DFT results

[PBEsol] Ruddlesden-Popper strontium orthotitanate, +3% shear strain between [100] and [001]: theoretical energy band gap = 2.0 eV; vs lab value: unstrained Sr2TiO4 (I4/mmm): band gap = 3.52 eV (powder, 295 K, diffuse reflectance)
[HISS] AuCrO2 in P63/mmc (remark: not the ground state): theoretical energy band gap = 2.8 eV
[HSE06] HfZrNb2 in Cmm2: theoretical energy band gap = 0.0 eV
[r2SCANh] BaTiOF4 in Pc: theoretical energy band gap = 5.7 eV
[HSE06] Sr3NiAs2 in Pnma: theoretical energy band gap = 0.5 eV
[AM05] cubic zinc selenide, -1.5% uniaxial strain along [001]: theoretical energy band gap = 1.2 eV; vs lab value: ZnSe (F-43m): band gap = 2.7 eV (p-type)
[r2SCANh] NaCu2NbS4 in Ama2: theoretical energy band gap = 2.6 eV
[HSE06+D3] PbBi7O8Cl8 in P4mm, no spin: theoretical energy band gap = 1.3 eV
[r2SCAN+rVV10] magnesium telluride in Pmmn: theoretical energy band gap = 3.0 eV; vs lab value: MgTe (phase not stated): band gap = 3.49 eV
[HSE06] Au2HgSiS2Se2 in C2: theoretical energy band gap = 2.7 eV
[HSE06] MoSeI in F-43m: theoretical energy band gap = 1.7 eV
[HSE06] Pb3Sn2SeTe4 in I4mm, -1.2% uniaxial strain along [100]: theoretical energy band gap = 0.4 eV
[HSE06] Pa2CI2 in P-3m1: theoretical energy band gap = 0.0 eV
[an optimally tuned hybrid with spin-orbit coupling] corundum-type In2O3 in R-3c: theoretical energy band gap = 3.2 eV; vs lab value: optical gap = 3.7 eV (corundum (α))
[HSE06] La5Gd3O12 in P1: theoretical energy band gap = 5.1 eV
[r2SCANh] PbMg7Cd4Zn4S16 in I-4, no spin: theoretical energy band gap = 2.0 eV
[TASK] CsBi3Se5 in Pnma, on the r2SCAN+rVV10 structure: theoretical energy band gap = 1.8 eV
[HSE06] Tm(OH)2Br in P21/m (remark: 4f levels left out): theoretical energy band gap = 5.3 eV
[r2SCAN+rVV10] Ti10CdIn in C2/m, -2% uniaxial strain along [100]: theoretical energy band gap = 0.0 eV
[HSE06] NiPd2Pt3 in C2/c: theoretical energy band gap = 0.0 eV
[r2SCAN] Cu2HgSiS4 in Pmn21: theoretical energy band gap = 0.7 eV
[PBEsol] MgCd3S4 in I-42m: theoretical energy band gap = 1.6 eV
[r2SCANh] Ga2AlB3N2P4 in Cm, +0.75% biaxial strain in the (001) plane: theoretical energy band gap = 1.0 eV
[r2SCAN] W3B2 in I41/amd: theoretical energy band gap = 0.0 eV